Crystal, Symmetry, Case, Functional, Remark, Result, experimental value
Al2Tm, Fd-3m, -, r2SCAN meta-GGA, -, Im ε_inter at ħω = 0.5 eV 58; Im ε_inter at ħω = 0.75 eV 34; Im ε_inter at ħω = 1 eV 23; Im ε_inter at ħω = 1.25 eV 24; Im ε_inter at ħω = 1.5 eV 34; Im ε_inter at ħω = 2 eV 39, -
FeTeCl7, P1, -, r²SCAN + spin-orbit coupling, -, magnetic anisotropy constant K 0.057 MJ/m³; MAE 0.090 meV per magnetic atom, -
Mo2PaCaO8, I-4, -, r²SCAN+U shifted to the HSE06 gap, -, computed absorption threshold measured from the band-gap energy 0.18 eV; energy at which direct absorption first reaches 10 per micrometre 2.20 eV; absorption coefficient at 589 nm from direct transitions 3.3 per μm; limiting efficiency of a 0.5-micrometre-thick solar cell based on the direct absorption spectrum 23.7 %, -
La4SiPTe2, P2/m, -, r²SCAN+rVV10, -, enthalpy of formation -1.6 eV/atom, -
Ni2GdB2C, I4/mmm, -, r2SCAN meta-GGA, -, shortest B–C bond length 1.49 angstrom; shortest Ni–B bond length 2.08 angstrom; shortest Gd–C bond length 2.52 angstrom, -
Mo2MgO7, P21/c, -, r2SCAN meta-GGA, -, mean Mg Bader volume 4.7 Å³; mean Mo Bader volume 11.2 Å³; mean O Bader volume 17.8 Å³, -
InBiSe3, R3m, "native Bi interstitial, in the growth limit that most favours this defect", r²SCAN+rVV10 with HSE06 band edges, further charges may be stable, midgap formation energy 1.07 eV, -
Zr2InSn, P4/mmm, -, DFT (PBEsol), -, room-temperature resistivity 18 uOhm cm, -
RhK4O4, C2/m, -, r2SCAN meta-GGA, -, Néel temperature 1.2 K; TMF 4.5 K; ΘCW -3.4 K; spin-wave bandwidth 1.0 meV; highest magnon speed 0.70 km s⁻¹, -
sulvanite-type Cu3TaTe4(110)/cubic HfO2(110) heterointerface, -, -, r²SCAN+rVV10 with HSE06 band edges, -, Ev(Cu3TaTe4) - Ev(HfO2) 2.77 eV; Ec(Cu3TaTe4) - Ec(HfO2) -1.03 eV, -
PbCuAgGeS3Se, P1, -, TASK, -, average electron effective mass 0.50 m_0, -
tetragonal ZrO2(001) on an orthorhombic TcP3(100) substrate, -, -, r²SCAN+rVV10, -, work per unit area to separate the interface into two free surfaces 1.15 J/m^2; minimum atom–atom distance between film and substrate 1.63 angstrom; interfacial dipole shift -0.820 eV, -
CuIr2Mg3, Cmmm, -, r2SCAN meta-GGA, -, optical reflectivity R at 450 nm 57 %; optical reflectivity R at 550 nm 59 %; optical reflectivity R at 633 nm 64 %; optical reflectivity R at 650 nm 65 %, -
NpY2Na2Se6, C2/m, -, r²SCAN+rVV10, -, Vzz(Na) -0.089 ×10²¹ V/m²; quadrupole asymmetry parameter for sodium 0.10; abs(CQ) for Na 0.223 MHz; position of the highest-frequency peak in the sodium NQR spectrum 0.112 MHz; Vzz(Y) 1.45 ×10²¹ V/m²; quadrupole asymmetry parameter for yttrium 0.33, -
MgTa2Ru3, P4/mmm, -, r2SCAN meta-GGA, -, DOS at EF 0.17 per eV per atom, -
ordered W0.5Mo0.5OS, Pmc21, -, HSE06 hybrid DFT, -, computed min. direct gap 2.50 eV, -
CrAl2MnN4(1 0 0) surface, I-4, -, r2SCAN meta-GGA, -, surface energy σ 2.8 J/m^2, -
chalcopyrite CuGaSe2, I-42d, interstitial Se, r²SCAN with HSE06 band edges, -, (+1/0) thermodynamic transition level above the valence band edge 0.30 eV; (+1/0) thermodynamic transition level below the conduction band edge 1.05 eV, -
SrAu3Sc4O12, Im-3, -, r2SCAN meta-GGA, -, σ_abs/V for a small spherical nanoparticle in water at λ = 400–700 nm 2.4 μm²/μm³; σ_abs/V for a small spherical nanoparticle in water at λ = 700–1350 nm 2.3 μm²/μm³, -
BaKSbS4, P21/m, -, r²SCAN+rVV10 shifted to the HSE06 gap, -, energy at which direct absorption first reaches 1 per micrometre 3.01 eV; computed absorption threshold measured from the band-gap energy 0.07 eV; energy at which direct absorption first reaches 10 per micrometre 3.52 eV; absorption coefficient at 589 nm from direct transitions 0.00 per μm; limiting efficiency of a 0.5-micrometre-thick solar cell based on the direct absorption spectrum 4.4 %, -
Al9Rh3Zr2, C2/c, -, r2SCAN meta-GGA, -, shortest Rh–Al bond length 2.47 angstrom; shortest Zr–Al bond length 2.93 angstrom, -
AgNa5Br6, C2/m, -, r²SCAN + spin-orbit coupling, -, spin-splitting energy ΔE (VB) 0.00 meV; valence-band spin-splitting constant 0.00 eV Å; energy separation of the spin-split conduction bands 0.00 meV; conduction-band spin-splitting coefficient α 0.00 eV Å, -
Th2GeSe, R-3m, -, r²SCAN+rVV10, -, "free-carrier plasma frequency 4.54 eV; Fermi velocity vF (rms) 5.72 ×10⁵ m/s; λ × ρ0 14.9 ×10⁻¹⁶ Ω m²; ωp,min 4.25 eV; maximum plasma energy ħω_p 4.67 eV; ρ × λ (best axis) 14.5 ×10⁻¹⁶ Ω m²", -
Be3N2, P63/mmc, +3% biaxial strain in the (0001) plane, PET-OMAD-S (machine-learned potential), -, volume per atom 7 A^3/atom, unstrained Be3N2 (Ia-3): volume 6.75 Å³/atom (diffraction)